Computed values

| Crystal | Symmetry | Case | Theory | Remark | Result | measured |
|---|---|---|---|---|---|---|
| CTe2 | Pnma | - | HSE06+D3(BJ) | - | calculated minimum vertical band gap 1.530 eV; orientationally averaged effective hole mass (harmonic average) 0.588 m0 | - |
| Ti₂FePdSb₂ | No. 122 | at a pressure of 5 GPa | HSE06 | - | calculated minimum vertical band gap 1.394 eV | - |
| NaZnP | No. 187 | - | DSH | - | calculated minimum vertical band gap 1.698 eV | - |
| Y3Sc2InN6 | Pmm2 | - | TPSSh | - | calculated minimum vertical band gap 1.170 eV | - |
| RbAgS | No. 187 | - | HSE06 | - | calculated minimum vertical band gap 1.373 eV | - |
| ferrocene (C₁₀H₁₀Fe) | No. 14 | at a pressure of 2 GPa | HSEsol | - | calculated minimum vertical band gap 4.878 eV | - |
| NaSbTe2 | P4mm | - | PBEsol | doubtful: the gap is so narrow that the bands may be crossed or inverted | calculated minimum vertical band gap 0.080 eV | NaSbTe2 (alloy, Fm-3m): band gap 0.47 eV |
| InAl₆N₇ | No. 160 | [0001] axis strained uniaxially by +1% | HSE06 | - | calculated minimum vertical band gap 2.416 eV | - |
| ordered ZnS₀.₆Te₀.₄ | No. 5 | [010] axis strained uniaxially by +1.5% | DSH | - | calculated minimum vertical band gap 2.835 eV | - |
| Al₂GeTe | No. 122 | strained +0.75% in shear between [100] and [001] | r2SCAN | - | calculated minimum vertical band gap 1.357 eV | - |
| chalcopyrite CuAlSe₂ | No. 122 | - | DD-PBE0 | - | calculated minimum vertical band gap 2.099 eV | band gap 2.67 eV (chalcopyrite, 298 K) |
| ordered Ge₀.₂Si₀.₈ | No. 119 | at a pressure of 0.5 GPa | SCAN | - | calculated minimum vertical band gap 0.721 eV | - |
| AlGa2P2Sb | Cm | -2% biaxial strain in the (100) plane | HSE06 | - | calculated minimum vertical band gap 1.179 eV | - |
| Si7Ge9 | P3m1 | +2.4% uniaxial strain along [0001], other dimensions held | GW (G0W0@r2SCAN) | - | calculated minimum vertical band gap 1.165 eV | - |
| corundum-type Ga₂O₃ | - | (10-10)-plane biaxial strain: -1.2% | HSE06 | - | calculated minimum vertical band gap 4.979 eV; E(ε) − E(0) 3.678 meV/atom; mean in-plane stress (negative in compression) -4.853 GPa | unstrained Ga2O3 (corundum, R-3c): smallest direct gap 5.32 eV |
| Na₂GeBr₂Cl₂ | No. 65 | +3% strain along [010], no Poisson relaxation | HLE16 | - | calculated minimum vertical band gap 3.798 eV | - |
| ordered Mg₀.₇₅Cd₀.₂₅O | No. 47 | - | PBEsol | - | calculated minimum vertical band gap 2.669 eV | - |
| rhombohedral Bi₂Te₃ | - | [11-20] axis strained uniaxially by -1.5% | r2SCAN+rVV10 | - | calculated minimum vertical band gap 0.701 eV | unstrained Bi2Te3 (R-3m): smallest direct gap 0.18 eV |
| Lu₃Cu₃SeS₅ | No. 157 | strained +4.5% in shear between [1-100] and [11-20] | r2SCAN | - | calculated minimum vertical band gap 2.101 eV | - |
| SrIn2O4 | Pnma | -1% biaxial strain in the (010) plane | M05 | - | calculated minimum vertical band gap 4.548 eV | unstrained SrIn2O4 (tunnel structure, Pnma): band gap 3.6 eV |
| Al4PAs3 | I-42m | - | ωB97X | - | calculated minimum vertical band gap 6.434 eV | - |
| CSe₂ | No. 136 | at a pressure of 2 GPa | DD-RSH-CAM | - | calculated minimum vertical band gap 3.137 eV | - |
| P₂S₃ | No. 14 | - | HSE06+D3(BJ) | - | calculated minimum vertical band gap 3.219 eV | - |
| Al₃PSb₂ | No. 44 | (001)-plane biaxial strain: +1.5% | HSE06 | - | calculated minimum vertical band gap 1.540 eV | - |